Computed values

| Compound | Space group | System | Theory | Remark | Result | experiment |
|---|---|---|---|---|---|---|
| Co1 H1 O2 | Pmn2_1, no. 31 | - | r2SCAN+rVV10 | - | theoretical density 5.65 g cm⁻³; cohesive energy per atom 4.54 eV per atom | Co1 H1 O2 (NaHF2 type, R-3m): density = 4.92 g/cm³ (X-ray density, X-ray powder diffraction) |
| Ba1 Bi4 Cl2 O6 | I4/mmm, no. 139 | - | r2SCAN+rVV10 | - | E_form -1.6 eV per atom | - |
| Ir2ReO6 | P42/mnm | - | r2SCAN meta-GGA | - | current spin polarization along the optimal direction 0.0 %; maximal altermagnetic spin-splitting energy 0.00 eV; average altermagnetic spin splitting 0.000 eV | - |
| Be1 Li1 Pd2 | Fm-3m, no. 225 | - | r2SCAN meta-GGA | - | theoretical density 8.13 g cm⁻³; signed distance to the hull of all other phases (positive above) -14 meV/atom; cohesive energy per atom 3.93 eV per atom; total density of states (TDOS) at E_F 0.17 per eV per atom | - |
| O6 Ta1 Te1 Y1 | P2_1/m, no. 11 | - | DFT (PBE) | - | theoretical bandgap 3.1 eV | - |
| rock-salt YS | - | - | DFT (PBEsol) | - | electronic density of states near the Fermi level (within about 0.4 eV) 0.415 states/eV per atom; G_Hill 47.31 GPa; Hill-averaged Young's modulus 123.3 GPa; single-crystal elastic constant C11 264.9 GPa; single-crystal elastic constant C12 23.95 GPa; single-crystal elastic constant C44 22.29 GPa | shear modulus = 48.9 GPa (from the elastic constants, on a single crystal), Young's modulus = 125.5 GPa (single crystal, isotropic average of ultrasonic single-crystal elastic constants), C11 = 250 GPa, C12 = 20 GPa, C44 = 30 GPa |
| Au1 Na2 Sn3 | P6_3/mmc, no. 194 | - | DFT (PBEsol) | - | net spin moment 0.0 μB/atom | - |
| Cl6 Mn1 Pd1 Rb2 | P4/mmm, no. 123 | - | r2SCAN+U | - | theoretical bandgap 0.0 eV | - |
| Ca1 Sn1 Te2 Y2 | P-3m1, no. 164 | - | r2SCAN meta-GGA | - | E_form -1.5 eV per atom | - |
| CuBe2BS4 | I-42m | - | HSE06 hybrid DFT | - | theoretical minimum direct energy gap 3.50 eV; theoretical density 3.22 g cm⁻³; signed distance to the hull of all other phases (positive above) 0 meV/atom | - |
| half-Heusler ZrRhBi | - | - | r2SCAN+rVV10 | - | E_form -0.8 eV per atom | - |
| Au | Fm-3m | - | r2SCAN meta-GGA | - | cell volume per atom 18 Å³/atom | volume = 16.96 Å³/atom (diffraction) |
| BiSb3Se2Te4 | Pm | sheet, 2 layers | HSE06@PBE | - | theoretical min. direct gap 0.708 eV | - |
| Fe1 Li1 Ni1 O4 | P2/m, no. 10 | double counting: following, kelvin: 600 | PBEsol+DMFT at 600 K | - | proportion of states on the magnetic ions at the poorer edge of the DMFT band gap, defined as 0 if the gap is absent or set by a broad band 1 % | - |
| O5 Se1 U1 | P2_1/m, no. 11 | - | HSE06+D3 | - | theoretical bandgap 4.2 eV | - |
| Ag1 La1 Sb2 | P4/nmm, no. 129 | - | DFT (PBEsol) | without LO-TO splitting | maximum zone-center phonon frequency (no LO-TO splitting) 160 1/cm | highest zone-centre phonon = 151 cm⁻¹ (single crystal, 295 K, Raman) |